Y2C3N6 (space group C2/m) (+2.4% biaxial strain in the (001) plane, other dimensions held) was studied in r²SCAN, where its calculated minimum direct band gap equals 2.990 eV.
ZnCu2GeS2Te2 (space group C2, No. 5) was studied in r²SCAN, where its calculated minimum direct band gap equals 0.386 eV.
A sheet of AsSeCl (space group P6_3mc, No. 186) (2 monolayers) was studied in HISS, where its calculated minimum direct band gap equals 1.523 eV.
Within ωB97X, AsSe2 (space group C2/m) is found to have a calculated minimum direct band gap of 5.753 eV.
Within SOGGA11, Ba4Ge3O10 (space group I4/mmm, No. 139) is found to have a calculated minimum direct band gap of 1.201 eV.
TlCaSeCl (space group R3m, No. 160) was studied in r2SCAN+rVV10, where its calculated minimum direct band gap equals 3.122 eV.
TiMgF6 (space group P-31c, No. 163) was studied in HSE, where its calculated minimum direct band gap equals 6.978 eV and its median ħω of optical transitions equals 11.42 eV.
Within HSE06+D3(BJ), C6Br4O6Ru2 (space group C2/m, No. 12) (P = 2 GPa) is found to have a calculated minimum direct band gap of 3.508 eV.
Within DFT-LDA, PtS (space group P4_2/mmc, No. 131) (uniaxial strain ∥ [100]: +2%, transverse dimensions constant) is found to have a calculated minimum direct band gap of 0.222 eV. Experimentally, unstrained PtS (P42/mmc) has a band gap of 0.64 eV (thermal gap).
MgPb6Se7 (space group I4/mmm, No. 139) was studied in HSE, where its calculated minimum direct band gap equals 1.060 eV and its hole effective mass (harmonic mean over directions) equals 0.234 m₀.
Within r²SCAN, La2LiO3H (space group Immm, No. 71) is found to have a calculated minimum direct band gap of 3.115 eV.
Within HSE, SiN2 (space group Pa-3, No. 205) is found to have a calculated minimum direct band gap of 7.360 eV.
The (11-20) surface of CuMgP (space group P6_3mc, No. 186) (t_film = 7.9 Å) was studied in HSE12s, where its calculated minimum direct band gap equals 1.731 eV.
Within TM, AlBiBaS4 (space group C2/m, No. 12) is found to have a calculated minimum direct band gap of 1.644 eV.
Th2NAsO (space group P3m1, No. 156) (+0.5% isotropic strain within the (0001) plane) was studied in r2SCAN+D3(BJ)-ATM, where its calculated minimum direct band gap equals 1.426 eV.
fluorite CaF2 (+3% (110) biaxial strain, out-of-plane dimension fixed) was studied in revPBE0, where its calculated minimum direct band gap equals 10.29 eV. When unstrained CaF2 (Fm-3m) is measured, the smallest direct gap is 12.1 eV (far-UV reflectance).
Within B1WC, TiHf2S3Se3 (space group P3m1, No. 156) is found to have a calculated minimum direct band gap of 1.066 eV.
Ba3As2Bi (space group P-62m, No. 189) was studied in GGA-PBEsol (remark: doubtful: the gap is so narrow that the bands may be crossed or inverted), where its calculated minimum direct band gap equals 0.303 eV.
ordered BeZnTe0.5Se1.5 (space group Pm, No. 6) (-1% isotropic strain within the (100) plane) was studied in HSE, where its calculated minimum direct band gap equals 2.329 eV, its energy relative to the unstrained structure equals 2.045 meV atom⁻¹ and its avg. in-plane stress (+ = tension) equals -1.493 GPa.
Within DFT-LDA, ordered In0.5Al0.5P0.5Sb0.5 (space group Pmm2, No. 25) (at the lattice parameters of InGaPSb) is found to have a calculated minimum direct band gap of 0.269 eV.
Al8C2S7O (space group Cm, No. 8) (+1.5% isotropic strain within the (010) plane) was studied in HSE, where its calculated minimum direct band gap equals 3.068 eV, its energy relative to the unstrained structure equals 2.725 meV atom⁻¹ and its avg. in-plane stress (+ = tension) equals 1.633 GPa.
Within GW (G₀W₀@r2SCAN), TaTl2SBr5 (space group I4mm, No. 107) is found to have a calculated minimum direct band gap of 3.354 eV.
C2H3AuClN (space group P2_1/m, No. 11) was studied in HSE06+D3(BJ), where its calculated minimum direct band gap equals 4.808 eV.
Cs5AuCl4 (space group I4/mmm) was studied in HSE, where its calculated minimum direct band gap equals 3.144 eV.